{"formula": "orthorhombic Mo2InRbO8", "sg": "Pnma", "xc": "r2SCAN", "atomic volume [A^3/atom]": 16.7, "experiment": "volume = 16.38 Å³/atom (diffraction)"}
{"formula": "orthorhombic Si4CGe3", "sg": "Amm2", "case": "P = 6 GPa", "xc": "GFN1-xTB (tight binding)", "atomic volume [A^3/atom]": 19.0}
{"formula": "tetragonal AgPdLa6", "sg": "I4/mmm", "xc": "r2SCAN", "atomic volume [A^3/atom]": 32.0}
{"formula": "rhombohedral InLiKAs", "sg": "R3m", "xc": "mBEEF", "atomic volume [A^3/atom]": 27.9}
{"formula": "orthorhombic Ru2O3F", "sg": "Amm2", "xc": "SCAN", "atomic volume [A^3/atom]": 10.9}
{"formula": "rhombohedral NbLaCa2O6", "sg": "R3", "case": "(0001) in-plane biaxial strain of +2%", "xc": "PBEsol", "atomic volume [A^3/atom]": 14.4}
{"formula": "orthorhombic CN", "sg": "Pnnm", "case": "P = 8 GPa", "xc": "r2SCAN", "atomic volume [A^3/atom]": 6.0}
{"formula": "triclinic V2HgO2F8", "sg": "P-1", "xc": "r2SCAN+rVV10", "atomic volume [A^3/atom]": 12.5}
{"formula": "orthorhombic WNbAsP", "sg": "Imm2", "xc": "TM", "atomic volume [A^3/atom]": 15.7}
{"formula": "thiourea (CH4N2S) phase VI", "sg": "Pnma", "xc": "rVV10", "atomic volume [A^3/atom]": 10.5}
{"formula": "trigonal SiSe2", "sg": "P-3m1", "xc": "LDA", "atomic volume [A^3/atom]": 20.7, "experiment": "SiSe2 (Ibam): volume = 28.28 Å³/atom (diffraction)"}
{"formula": "LaTiCrAl20", "sg": "Fd-3m", "case": "random mixed crystal", "xc": "r2SCAN", "atomic volume [A^3/atom]": 16.7}